Computed values

With DFT-r2SCAN, we obtain for dimagnesium titanate (Mg2TiO4) [#148] a formation energy of -3.08 eV per atom. Measurements on Mg2TiO4 (alloy, Fd-3m) find a formation enthalpy of -2163 kJ/mol (298 K, quoted from thermochemical tables).

With DFT-PBE, we obtain for Li4BO2I3 [Cm] a formation energy of -1.65 eV per atom.

Calculations on CaIn2S4 [Imma] with r2SCAN+rVV10 yield a formation energy of -1.21 eV per atom.

With PBE+SOC, we obtain for TaW2Nb [#216] a formation energy of -0.05 eV per atom.